{"compound": "monoclinic Cd(C₅H₃O₂N₂)(N₃)", "space_group": "P2₁/c", "method": "HSE06", "calculated least direct gap [eV]": 3.29}
{"compound": "monoclinic Te₂S₃", "space_group": "C2", "method": "r2SCAN+rVV10", "calculated least direct gap [eV]": 0.90}
{"compound": "tetragonal AgCu₂SbSe₄", "space_group": "I-42m", "method": "HSE06", "calculated least direct gap [eV]": 0.28, "calculated band gap with spin-orbit coupling [eV]": 0.21, "calculated least direct gap with spin-orbit coupling [eV]": 0.21}
{"compound": "rhombohedral K₄SrCl₆", "space_group": "R-3c", "method": "HSE06", "calculated least direct gap [eV]": 6.49, "calculated band gap with spin-orbit coupling [eV]": 6.45}
{"compound": "monoclinic CaLa₂RhO₆", "space_group": "P2₁/c", "method": "HSE06", "calculated least direct gap [eV]": 1.69}
{"compound": "orthorhombic Al₂SnSe₄", "space_group": "Cccm", "method": "HSE06", "calculated least direct gap [eV]": 2.34, "calculated band gap with spin-orbit coupling [eV]": 2.25, "calculated least direct gap with spin-orbit coupling [eV]": 2.25}
{"compound": "Mg3N2", "space_group": "C2/m", "experimental value": "Mg3N2 (anti-bixbyite, Ia-3): band gap = 2.8 eV", "method": "HSE06", "calculated least direct gap [eV]": 1.91}
{"compound": "monoclinic RaYF₅", "space_group": "C2/c", "method": "r²SCAN", "calculated least direct gap [eV]": 7.82, "calculated band gap with spin-orbit coupling [eV]": 7.78}
{"compound": "SrWN3", "space_group": "P1", "method": "HSE06", "calculated least direct gap [eV]": 2.22, "calculated band gap with spin-orbit coupling [eV]": 1.93, "calculated least direct gap with spin-orbit coupling [eV]": 2.23}
{"compound": "CsTlBaPt2Ir4B7N7Te12", "space_group": "P3", "method": "HSE06", "calculated least direct gap [eV]": 0.41}
{"compound": "triclinic C₁₄H₁₄ClNO₆", "space_group": "P-1", "method": "HSE06", "calculated least direct gap [eV]": 3.82, "calculated band gap with spin-orbit coupling [eV]": 3.79}
{"compound": "cubic Lu₂O₃", "space_group": "Ia-3", "experimental value": "band gap = 5.79 eV (optical spectra), band gap = 5.8 eV (cubic)", "method": "HSE06", "calculated least direct gap [eV]": 5.36, "calculated band gap with spin-orbit coupling [eV]": 5.32, "calculated least direct gap with spin-orbit coupling [eV]": 5.32}
{"compound": "tetragonal NaAcOCl₂", "space_group": "P4/nmm", "method": "HSE06", "calculated least direct gap [eV]": 5.96, "calculated band gap with spin-orbit coupling [eV]": 5.83, "calculated least direct gap with spin-orbit coupling [eV]": 5.83}
{"compound": "orthorhombic PbHfS₃", "space_group": "Pnma", "experimental value": "density = 6.84 g/cm³ (orthorhombic, X-ray density)", "method": "HSE06+D3", "calculated least direct gap [eV]": 1.82, "density [g/cm³]": 7.15, "energy above competing phases [meV/atom]": -23}
{"compound": "Na3Cu3Sb2", "space_group": "R-3m", "method": "r²SCAN", "calculated least direct gap [eV]": 0.71, "calculated band gap with spin-orbit coupling [eV]": 0.39}
{"compound": "monoclinic LiNpSn₂Br₈", "space_group": "P2/m", "method": "r2SCAN+rVV10", "calculated least direct gap [eV]": 1.85}
{"compound": "C8H11FN6O7", "space_group": "Cc", "method": "HSE06", "calculated least direct gap [eV]": 3.56, "calculated band gap with spin-orbit coupling [eV]": 3.54}
{"compound": "AmBS3", "space_group": "Pna21", "method": "HSE06", "calculated least direct gap [eV]": 1.63}
{"compound": "Li2SnO3", "space_group": "C2/m", "method": "HSE06", "calculated least direct gap [eV]": 5.29}
{"compound": "monoclinic CuPuSnS₃", "space_group": "P2₁/m", "method": "HSE06", "calculated least direct gap [eV]": 1.72}
{"compound": "rhombohedral Zn₂TiWO₆", "space_group": "R3", "method": "r2SCAN+U", "calculated least direct gap [eV]": 1.25, "calculated band gap with spin-orbit coupling [eV]": 1.14}
{"compound": "C18H14N4S3", "space_group": "C2/c", "method": "r2SCAN+rVV10", "calculated least direct gap [eV]": 1.84}
{"compound": "tetragonal LiBBr₄", "space_group": "P-42c", "method": "HSE06", "calculated least direct gap [eV]": 6.10, "calculated band gap with spin-orbit coupling [eV]": 5.83}
{"compound": "orthorhombic In₄AtBr₃", "space_group": "Cmmm", "method": "HSE06", "calculated least direct gap [eV]": 1.26, "calculated band gap with spin-orbit coupling [eV]": 1.05, "calculated least direct gap with spin-orbit coupling [eV]": 1.05}
{"compound": "monoclinic Fe₂TiO₅", "space_group": "Cc", "experimental value": "Fe2TiO5 (alloy, Cmcm): smallest direct gap = 2.16 eV (diffuse reflectance)", "method": "r2SCAN+U", "calculated least direct gap [eV]": 2.53}
{"compound": "trigonal CuNiInF₆", "space_group": "P-31c", "method": "HSE06", "calculated least direct gap [eV]": 1.47}
{"compound": "Gd2Si4CN6", "space_group": "P21/c", "method": "HSE06", "calculated least direct gap [eV]": 4.29}
{"compound": "cubic CsK₂Sb", "experimental value": "band gap = 1.0 eV", "method": "HSE06", "calculated least direct gap [eV]": 1.77}
{"compound": "rhombohedral K₂TlScCl₆", "space_group": "R3", "method": "HSE06", "calculated least direct gap [eV]": 4.72, "calculated band gap with spin-orbit coupling [eV]": 4.52, "calculated least direct gap with spin-orbit coupling [eV]": 4.59}
{"compound": "ilmenite-type MgGeO3", "space_group": "R-3", "experimental value": "MgGeO3 (Pbca): optical gap = 5.68 eV (polycrystal, 295 K, diffuse reflectance)", "method": "HSE06", "calculated least direct gap [eV]": 6.08}
{"compound": "Tm2ZnS4", "space_group": "Pnma", "experimental value": "band gap = 3.6 eV (olivine type)", "method": "HSE06", "remark": "4f levels left out", "calculated least direct gap [eV]": 3.37}
{"compound": "orthorhombic SrCuN", "space_group": "Pnma", "method": "r²SCAN", "calculated least direct gap [eV]": 0.36}